La5Pb3I (P63/mcm, 18 atoms per cell, 293 K, diffraction) by measurement -> unit cell volume 570.3 Å³
TlCl (CsCl type, Pm-3m, 2 atoms per cell) by measurement -> unit cell volume 57.51 Å³
CoF3 (D0_12, R-3c, hexagonal axes, Z = 6) by measurement -> unit cell volume 296.1 Å³
CsYZnSe3 (Cmcm, Z = 4, 153 K, diffraction) by measurement -> unit cell volume 715.7 Å³
Rb2PtCl6 (K2PtCl6 type (J1_1), Fm-3m, 36 atoms per cell) by measurement -> unit cell volume 970.3 Å³
TiF2 (Fm-3m, Z = 4, diffraction) by measurement -> unit cell volume 137 Å³
NaHg (Cmcm, Z = 8, diffraction) by measurement -> unit cell volume 404.2 Å³
Th2In (CuAl2 type, I4/mcm, Z = 4) by measurement -> unit cell volume 370.7 Å³
Sn (diamond, Fd-3m, 8 atoms per cell) by measurement -> unit cell volume 275.1 Å³
Ba5(OsO5)3Cl (apatite, P63cm, Z = 2) by measurement -> unit cell volume 809.2 Å³
DyAgGe (P-62m, Z = 3, single crystal, single-crystal X-ray diffraction) by measurement -> unit cell volume 183.6 Å³
PCl5 (P4/n, Z = 4) by measurement -> unit cell volume 648.3 Å³
LaAgSO (P4/nmm, 8 atoms per cell, diffraction) by measurement -> unit cell volume 149.9 Å³
ScPt3 (Pm-3m, 4 atoms per cell, diffraction) by measurement -> unit cell volume 62.01 Å³
PbFe12O19 (P63/mmc, 64 atoms per cell) by measurement -> unit cell volume 692.9 Å³
PbTe (Fm-3m, Z = 4, 295 K, synchrotron X-ray powder diffraction) by measurement -> unit cell volume 270.2 Å³